Ba2CeAg2Se5 [C2/m, No. 12] by r2SCAN+rVV10 => volume per atom 28.1 Å^3/atom
chalcopyrite NaPN2 by HSE06 hybrid DFT => volume per atom 10.7 Å^3/atom; vs measured: volume 10.78 Å³/atom (diffraction)
Rh2O3(II)-type gallium sesquioxide by SCAN+rVV10 => volume per atom 9.4 Å^3/atom; vs measured: Ga2O3 (C2/m): volume 10.44 Å³/atom (273 K, diffraction)
Ge [C2/m] by r2SCAN meta-GGA => volume per atom 19.2 Å^3/atom; vs measured: Ge (Fd-3m): volume 22.63 Å³/atom (diffraction)
Ni4Al [I4/m] by r2SCAN meta-GGA => volume per atom 10.9 Å^3/atom
iron(III) selenite [P6_3/m, No. 176] by rev-vdW-DF2 => volume per atom 14.2 Å^3/atom; vs measured: volume 14.04 Å³/atom (293 K, diffraction)
magnesium ultraphosphate [Cmce, No. 64] by r2SCAN meta-GGA => volume per atom 13.4 Å^3/atom; vs measured: MgP4O11 (P21/c): volume 12.92 Å³/atom (diffraction)
Zn2SiO4-V [Imma], +3% biaxial strain in the (001) plane by GGA-PBEsol => volume per atom 10.2 Å^3/atom; vs measured: unstrained Zn2SiO4 (Imma): volume 9.90 Å³/atom (diffraction)
TbHoNCl3 [C2/m, No. 12] by r2SCAN+rVV10 => volume per atom 22.0 Å^3/atom
CoNiAs [P4/nmm, No. 129] by r2SCAN meta-GGA => volume per atom 12.2 Å^3/atom
LiZr3 [Cmcm, No. 63] by GAM => volume per atom 22.1 Å^3/atom
Tm5Ge3C [P6_3/mcm, No. 193] by r2SCAN meta-GGA => volume per atom 21.2 Å^3/atom
β-MoSi2 [P6222], +0.8% biaxial strain in the (10-10) plane by r2SCAN meta-GGA => volume per atom 13.5 Å^3/atom; vs measured: unstrained MoSi2 (I4/mmm): volume 13.42 Å³/atom (diffraction)
ordered HfZr0.5Ti0.5CSi [Pm, No. 6], 1 + 1 superlattice by SevenNet-l3i5 (machine-learned potential) => volume per atom 14.6 Å^3/atom
Pb2CdSnTe4 [Cmmm] by r2SCAN meta-GGA => volume per atom 32.6 Å^3/atom
SrGa2Br4 [C2/m, No. 12] by r2SCAN+rVV10 => volume per atom 31.4 Å^3/atom